DFT results

Task: estimate the GGA-PBEsol result for CaPdBN in P4/nmm, #129.
Answer: coherence length without defects 2464 nm, product of λ and the phonons' mean square energy 735 meV², London penetration depth without defects 97 nm and logarithmic mean energy of the phonons that couple 34.2 meV

Q: What does r2SCAN with independent particles and HSE06's gap, at long wavelengths give for K₂SeF₆ in P3̄m1, #164?
A: The long-wave birefringence by independent particles is 0.027 and the long-wave refractive index by independent particles is 1.63.

Task: estimate the r2SCAN+rVV10, from the optical spectrum result for PbNb₂CF₂ in P3̄m1, #164.
Answer: plasma energy of the free electrons 5.58 eV

Q: What does GGA-PBEsol give for fcc platinum (+1.5% uniaxial deformation along [110])?
A: The resistivity at 300 K is 8 μΩ cm.
When unstrained Pt (Fm-3m) is measured, the resistivity is 10.6 μΩ cm (bulk).

Q: What does r2SCAN+D3 give for Zr₂OsPtSb₂ in Pmn2₁, #31?
A: The net moment is 0.0 μB per atom.

Q: What does r²SCAN give for lead aluminate in Ama2, #40?
A: The volume is 14 Å³ per atom.
Experimentally, it has a volume of 14.14 Å³/atom (diffraction).

Q: What does r²SCAN give for PmCuSi in P6₃/mmc, #194 (remark: 4f levels left out)?
A: The theoretical band gap is 0.0 eV.

Q: What does r²SCAN give for BaInPbH in P3m1?
A: The density is 6.89 g/cm³, the energy above competing phases is 4 meV/atom and the states at Fermi level is 0.00 per eV per atom.

Q: What does GGA-PBE give for ZrTiCu in Cmcm?
A: The energy of formation is -0.1 eV per atom.

Q: What does a fit to the RPA's screening (on r2SCAN's bands) give for Ga₄GeSiTe₂ in I4̄, #82?
A: The inverse range of the screening is 1.16 Å⁻¹.

Q: What does LDA give for hcp hafnium in P6₃/mmc, #194 (4.5 GPa)?
A: The lowest optical phonon at the zone centre (negative if imaginary) is 73.31 cm⁻¹.

Task: estimate the AMSET (r2SCAN's bands fitted to HSE06's, with spin-orbit coupling) result for InAlI4 in I41/a (temperature: 300, bands: hse06, carriers: holes, doping: 19).
Answer: share of polar phonons in the pure crystal's scattering of holes at 300 K 94 %, rate at which polar phonons scatter holes in the pure crystal at 300 K 508.1 per ps, conductivity with 10¹⁹ holes per cm³ at 300 K by AMSET 12 S/cm and Seebeck coefficient with 10¹⁹ holes per cm³ at 300 K by AMSET 405 μV/K

Q: What does WC give for CuIn₂ in P3̄m1, #164?
A: The density of states within about 0.2 eV of the Fermi level is 0.330 states/eV per atom and the mean Fermi velocity is 11.13 10⁵ m/s.

Task: estimate the GGA-PBE result for Zr₄Cu₃ in P6/mmm, #191.
Answer: density 7.34 g/cm³, energy above competing phases 79 meV/atom, cohesive energy 5.13 eV/atom and states at Fermi level 1.41 per eV per atom

Q: What does constrained RPA (on PBEsol's bands without spin) give for CuH₂F₄ in P2₁/c, #14?
A: The repulsion U in the frontier d bands by constrained RPA is 4.6 eV, the Hund's coupling J in the frontier d bands by constrained RPA is 0.61 eV, the ratio U/W of the frontier d bands by constrained RPA is 3.30 and the ratio of the cost of moving an electron between two ions to its orbitals' spread by hopping is 3.20.

Task: estimate the GGA-PBEsol result for zinc-blende aluminum antimonide (under biaxial strain of +0.5% in the (001) plane).
Answer: density 4.215 g/cm³, mean distance to the nearest neighbour 2.670 Å, shortest distance from Al to its first shell of neighbours 2.670 Å, longest distance from Al to its first shell of neighbours 2.670 Å and strain normal to the (001) plane -0.503 %
When unstrained AlSb (F-43m) is measured, the density is 4218 kg/m³ (298 K).